Crystal & Symmetry & measured & Method & Result \\
\hline
CaBaSi & Pnma & - & GGA-PBE & computed minimum vertical gap between the valence and conduction bands 0.20 eV \\
Rb2CsAs & Pmmn & - & HSE06 hybrid DFT & computed minimum vertical gap between the valence and conduction bands 1.28 eV \\
Li3FeMoO5 & P1 & - & r2SCAN meta-GGA & computed minimum vertical gap between the valence and conduction bands 1.11 eV \\
double perovskite NbLa2LiO6 & - & - & HSE06 hybrid DFT & computed minimum vertical gap between the valence and conduction bands 5.15 eV; computed SOC-corrected band gap 5.09 eV \\
Li2BF5 & I41/amd & - & r2SCAN meta-GGA & computed minimum vertical gap between the valence and conduction bands 8.72 eV \\
TaIrBa2S6 & P-3m1 & - & HSE06 hybrid DFT & computed minimum vertical gap between the valence and conduction bands 1.81 eV \\
SiH2F2 & Fmm2 & - & r2SCAN+D4 & computed minimum vertical gap between the valence and conduction bands 7.32 eV \\
RbF3 & R-3m & - & PBE0 & computed minimum vertical gap between the valence and conduction bands 5.32 eV; mass per unit volume 3.37 g/cc \\
ScKCs2Br6 & P21/c & - & r2SCAN+rVV10 & computed minimum vertical gap between the valence and conduction bands 3.77 eV \\
wurtzite LiI & - & LiI (P63mc): optical gap 6.12 eV (film, exciton spectrum) & HSE06 hybrid DFT & computed minimum vertical gap between the valence and conduction bands 5.48 eV; computed SOC-corrected band gap 5.12 eV \\
TaCs2SbO6 & P21/m & - & HSE06 hybrid DFT & computed minimum vertical gap between the valence and conduction bands 4.38 eV \\
SnRbF3 & P21/m & - & HSE06 hybrid DFT & computed minimum vertical gap between the valence and conduction bands 4.61 eV \\
CuInS2 & Pna21 & CuInS2 (chalcopyrite, I-42d): band gap 1.53 eV (300 K) & HSE06 hybrid DFT & computed minimum vertical gap between the valence and conduction bands 1.24 eV \\
KNiRuO4 & P-1 & - & PBE+U & computed minimum vertical gap between the valence and conduction bands 0.71 eV \\
Mg4LuO4N & I4/mmm & - & HSE06 hybrid DFT & computed minimum vertical gap between the valence and conduction bands 1.88 eV; mass per unit volume 5.53 g/cc; E_hull (compound itself excluded from the hull) 102 meV per atom \\
cerussite (PbCO3) & - & band gap 4.4 eV & HSE06 hybrid DFT & computed minimum vertical gap between the valence and conduction bands 4.57 eV \\
TiNa2O3 & C2/c & - & HSE06 hybrid DFT & computed minimum vertical gap between the valence and conduction bands 5.31 eV \\
Li3PS4 & I-42m & - & r2SCANh & computed minimum vertical gap between the valence and conduction bands 3.98 eV; mass per unit volume 1.91 g/cc; E_hull (compound itself excluded from the hull) 10 meV per atom \\
Hg2BiCsCl6 & Pc & - & HSE06 hybrid DFT & computed minimum vertical gap between the valence and conduction bands 3.49 eV \\
HgH2PO4 & P21/c & density 4.7 g/cm³ (single crystal) & HSE06+D3 & computed minimum vertical gap between the valence and conduction bands 4.74 eV; mass per unit volume 4.84 g/cc; E_hull (compound itself excluded from the hull) 12 meV per atom \\
Cs2GeBr6 & Fm-3m & - & HSEsol & computed minimum vertical gap between the valence and conduction bands 1.99 eV; mass per unit volume 4.46 g/cc; E_hull (compound itself excluded from the hull) -10 meV per atom \\
Ta2Cu3Tl3S8 & C2 & - & HSE06 hybrid DFT & computed minimum vertical gap between the valence and conduction bands 3.00 eV \\
BeTe & F-43m & smallest direct gap 4.2 eV, band gap 2.8 eV (zinc blende, 300 K, indirect, optical reflection), density 5.09 g/cm³ (zincblende, calculated density) & HSE06 hybrid DFT & computed minimum vertical gap between the valence and conduction bands 4.47 eV; computed SOC-corrected band gap 2.35 eV; mass per unit volume 5.07 g/cc; E_hull (compound itself excluded from the hull) -500 meV per atom \\
Pb3TeO6 & C2/m & - & r2SCAN meta-GGA & computed minimum vertical gap between the valence and conduction bands 2.72 eV \\